Computed values

[HSE06] NbRhCoO6 [P42nm]: calculated least direct gap = 1.00 eV
[r2SCAN+U] FeInHf2O6 [Pca21]: calculated least direct gap = 1.17 eV
[r2SCAN] Ge5Te2S8 [P-4]: calculated least direct gap = 1.96 eV
[HSE06] IrGdBr6 [C2]: calculated least direct gap = 3.19 eV, calculated band gap with spin-orbit coupling = 2.95 eV
[HSE06] Cd2CuF8 [C2/m]: calculated least direct gap = 0.97 eV
[r2SCAN] Ca3Cu2O5 [Immm]: calculated least direct gap = 1.30 eV
[HSE06] Sb8Se3S9 [P-1]: calculated least direct gap = 1.81 eV
[HSE06] Pu2MgI6 [C2/m]: calculated least direct gap = 1.10 eV
[HSE06] MoO2(OH)2·H2O [Pc]: calculated least direct gap = 4.00 eV, calculated band gap with spin-orbit coupling = 3.92 eV
[HSE06] C4H22Cl3NdO10 [P-1] (remark: 4f levels left out): calculated least direct gap = 6.83 eV
[HSE06] IrLaNa2O6 [P21/c]: calculated least direct gap = 1.19 eV
[r2SCAN+rVV10] AgF2 [Pbcn]: calculated least direct gap = 0.84 eV; vs expt.: AgF2 (alpha-AgF2, Pbca): band gap 2.2 eV (ceramic, spectroscopic ellipsometry)
[HSE06] NiVTe2 [Pmna]: calculated least direct gap = 0.55 eV
[HSE06] Tl3SbS3 [R3m]: calculated least direct gap = 1.93 eV, calculated band gap with spin-orbit coupling = 1.58 eV, calculated least direct gap with spin-orbit coupling = 1.82 eV; vs expt.: band gap 1.78 eV (optical spectroscopy)
[HSEsol] Al3BeAs3Se [Pmn21]: calculated least direct gap = 2.41 eV, density = 3.88 g/cm³
[HSE06] IrP3O9 [Cc]: calculated least direct gap = 4.32 eV, density = 4.46 g/cm³, energy above competing phases = 15 meV/atom
[HSE06] GdKSiS4 [P21/m]: calculated least direct gap = 3.72 eV
[HSE06] magnesium tin nitride [Fd-3m]: calculated least direct gap = 3.44 eV, calculated band gap with spin-orbit coupling = 3.20 eV; vs expt.: MgSnN2 (alloy, Fm-3m): band gap 2.3 eV
[r2SCAN+rVV10] MnCaTe2 [P-3m1]: calculated least direct gap = 1.39 eV, calculated band gap with spin-orbit coupling = 1.21 eV
[HSE06] Rh5GaS8 [F-43m]: calculated least direct gap = 0.64 eV
[HSE06] C7H14BiNO2S2 [P21]: calculated least direct gap = 4.22 eV, calculated band gap with spin-orbit coupling = 3.44 eV, calculated least direct gap with spin-orbit coupling = 3.49 eV
[HSE06] NaTlI2 [R-3m]: calculated least direct gap = 3.46 eV, calculated band gap with spin-orbit coupling = 2.99 eV, calculated least direct gap with spin-orbit coupling = 3.12 eV
[HSE06] C16H20Br6N6O2Re [P-1]: calculated least direct gap = 3.13 eV
[HSE06] arsenic monosulfide [Pbcn]: calculated least direct gap = 1.21 eV